Simulation summary

When Ba$_2$ReO$_5$ in Pnma is calculated with r²SCAN, the bulk modulus K is 86 GPa.
We ran MACE-MPA-0 (machine-learned potential) on NbCu$_2$ in I4/mmm and found that its bulk modulus K is 141 GPa.
When Li$_2$Bi$_4$Se$_7$ in R-3m is calculated with r2SCAN+rVV10, the bulk modulus K is 31 GPa.
We ran MACE-MPA-0 (machine-learned potential) on nickel metavanadate (NiV$_2$O$_6$) in C2/m and found that its bulk modulus K is 56 GPa.
We ran r²SCAN on Lu2CoAl3 in P63/mmc and found that its bulk modulus K is 97 GPa.
When V$_2$Pt$_3$ in Immm is calculated with PET-MAD-S 1.6 (machine-learned potential), the bulk modulus K is 232 GPa.
When Mg6Cr2RhV9O24 in P-1 is calculated with r2SCAN+U, the bulk modulus K is 180 GPa.
When diamond (carbon) is calculated with MS2, the bulk modulus K is 466 GPa. Experiment gives C (Fd-3m) a bulk modulus of 443 GPa (diamond).